First-principles data

[DFT-HSE06] C12H14Cl4N2O2U (space group P-1, #2): computed band gap = 4.26 eV
[DFT-HSE06] Cl4F2HfTl2 (space group C2/m, #12): computed band gap = 4.95 eV
[DFT-HSE06] Ba3In2O6 (space group I4/mmm, #139), +2% strain along the [110] axis, no transverse cell relaxation: computed band gap = 2.02 eV; vs measured: unstrained Ba3In2O6 (tetragonal, I4/mmm): band gap 2.8 eV (powder)
[DFT-HSE06] Be2CaH8Mg (space group P-3, #147): computed band gap = 5.19 eV
[r²SCAN+U] ludwigite BMnNi2O5: computed band gap = 1.25 eV
[DFT-PBEsol] As2In5N3 (space group I4/mmm, #139), external pressure of 3 GPa: computed band gap = 0.00 eV
[DFT-r2SCAN] Pt7Ta (space group C2/m, #12): computed band gap = 0.00 eV
[DFT-r2SCAN] Ga2In2STe3 (space group Fmm2, #42): computed band gap = 0.00 eV
[DFT-HSE06] NdSiBr (space group P-3m1) (remark: 4f levels left out): computed band gap = 0.00 eV
[DFT-HSE06] C15H13BrN2 (space group P-1, #2): computed band gap = 3.94 eV
[DFT-HSE06] CoPtRhW (space group Pma2, #28), m/n superlattice, m = 2, n = 2: computed band gap = 0.00 eV
[DFT-HSE06] Ca3Na6P4S16 (space group R3m, #160): computed band gap = 3.45 eV
[DFT-PBEsol] BaCaCdSb2 (space group Cmc21): computed band gap = 0.20 eV
[DFT-HSE06] TcClF3 (space group Cmmm): computed band gap = 2.87 eV
[DFT-HSE06] GeSeSr3 (space group Pnma, #62): computed band gap = 0.64 eV
[DFT-r2SCAN] Ir4RhW5 (space group P4/mmm, #123): computed band gap = 0.00 eV